Within r2SCAN+U+rVV10, cubic perovskite thallium manganese trichloride [Pm3̄m] is found to have a calculated minimum vertical gap between the valence and conduction bands of 4.35 eV and a calculated Eg (with SOC) of 3.85 eV. CsGaP₂ [P2₁2₁2₁] was studied in HSE06, where its calculated minimum vertical gap between the valence and conduction bands equals 2.71 eV. MnTi₂S₆ [P3̄m1] was studied in HSE06, where its calculated minimum vertical gap between the valence and conduction bands equals 1.10 eV. Within HSE06, VF2 [Pbca] is found to have a calculated minimum vertical gap between the valence and conduction bands of 3.98 eV. CoCr(PO4)2 [P21/m] was studied in HSE06, where its calculated minimum vertical gap between the valence and conduction bands equals 2.38 eV. Na₃Ga(SO₄)₃ [R3̄] was studied in HSE06, where its calculated minimum vertical gap between the valence and conduction bands equals 7.03 eV and its calculated Eg (with SOC) equals 6.96 eV. Within HSE06, C₁₃H₁₇N₃OS [P1̄] is found to have a calculated minimum vertical gap between the valence and conduction bands of 4.20 eV and a calculated Eg (with SOC) of 4.20 eV. SrRu₂O₆ [P6₃/mcm] was studied in HSE06, where its calculated minimum vertical gap between the valence and conduction bands equals 2.43 eV. As measured, SrRu2O6 (P-31m) has a band gap of 0.4 eV (single crystal, 10 K, Ru L3 RIXS). KZnInF₆ [P3̄1c] was studied in HSE06, where its calculated minimum vertical gap between the valence and conduction bands equals 6.80 eV and its calculated Eg (with SOC) equals 6.76 eV. Within HSE06, strontium hydride chloride [P4/nmm] is found to have a calculated minimum vertical gap between the valence and conduction bands of 5.08 eV and a calculated Eg (with SOC) of 5.08 eV. Within GW (G0W0 from r2SCAN), molybdenum(IV) telluride [P6̄m2] is found to have a calculated minimum vertical gap between the valence and conduction bands of 1.33 eV, a quasiparticle residue at the top of the valence band of 0.73, a quasiparticle renormalization factor Z at the CBM of 0.74, a calculated Eg (with SOC) of 1.10 eV and a calculated Eg^dir (with SOC) of 1.23 eV. Experiment gives MoTe2 (P63/mmc) a smallest direct gap of 1.06 eV (roughly, as the A exciton's energy, at an unstated temperature, by spectroscopic ellipsometry, on exfoliated multilayer flakes). Experiment gives MoTe2 (phase not stated) a band gap of 1.0 eV (approximate). Within HSE06, NaPb2PuBr8 [P-1] is found to have a calculated minimum vertical gap between the valence and conduction bands of 3.23 eV. α-Ga₄GeO₈ was studied in GW (G0W0 from r2SCAN), where its calculated minimum vertical gap between the valence and conduction bands equals 5.02 eV, its quasiparticle residue at the top of the valence band equals 0.78, its quasiparticle renormalization factor Z at the CBM equals 0.84, its calculated Eg (with SOC) equals 4.99 eV and its calculated Eg^dir (with SOC) equals 5.02 eV. Within HSE06, C₃H₁₆F₇N [P6₃] is found to have a calculated minimum vertical gap between the valence and conduction bands of 9.47 eV and a calculated Eg (with SOC) of 9.47 eV. Within HSE06, LiY2AgTe4 [P2/m] is found to have a calculated minimum vertical gap between the valence and conduction bands of 1.26 eV. Within HSE06, Rb₂Ni₃Te₄ [Fmmm] is found to have a calculated minimum vertical gap between the valence and conduction bands of 1.47 eV, a calculated Eg (with SOC) of 1.12 eV and a calculated Eg^dir (with SOC) of 1.44 eV.